Simulation summary

formula	symmetry	measured	theory	remark	result
rhombohedral Al3 C1	R-3m	-	DFT (r2SCAN)	-	electrons per atom (filled shells, Al 3p) 1.8; electrons per atom (filled shells, C 2p) 3.9; band centre from the Fermi level (filled shells, C 2p) -3.98 eV
tetragonal Ba2 Cu1 Ga3 Sn4	P-4m2	-	DFT (r2SCAN)	-	permittivity at 633 nm (ε1) -0.81; permittivity at 633 nm (ε2) 25
MnFe2Co	I4/mmm	-	MACE-MPA-0 (machine-learned potential)	without LO-TO splitting	highest zone-center phonon 207 cm⁻¹
monoclinic B2 Ba1 Mn1 O5	P21/c	-	r2SCAN+U	-	electrons per atom (filled shells, Ba 5p) 5.9; band centre from the valence band top (filled shells, Ba 5p) -11.70 eV; electrons per atom (filled shells, Mn 3d) 5.2; band centre from the valence band top (filled shells, Mn 3d) -2.57 eV; electrons per atom (filled shells, B 2p) 1.1; band centre from the valence band top (filled shells, B 2p) -5.89 eV
rhombohedral Ni5 Sr2 Zn12	R-3m	-	DFT (r2SCAN)	-	absorption of a small sphere in water (400 to 700 nm) 17 μm²/μm³; absorption of a small sphere in water (700 to 1350 nm) 4.8 μm²/μm³
orthorhombic Fe1 La4 Sb2 Se10	Pbcm	volume = 25.19 Å³/atom (293 K, diffraction)	DFT (PBEsol)	-	volume 24.2 Å³ per atom
tetragonal Co1 Hf1 O6 Sr2	P4/mmm	-	r2SCAN+U	-	resistivity times mean free path along worst axis 104 ×10⁻¹⁶ Ω m²; spin polarisation of current 100 %
monoclinic In3 Sc3 Zn1	C2/m	-	DFT (r2SCAN)	-	formation energy -0.41 eV per atom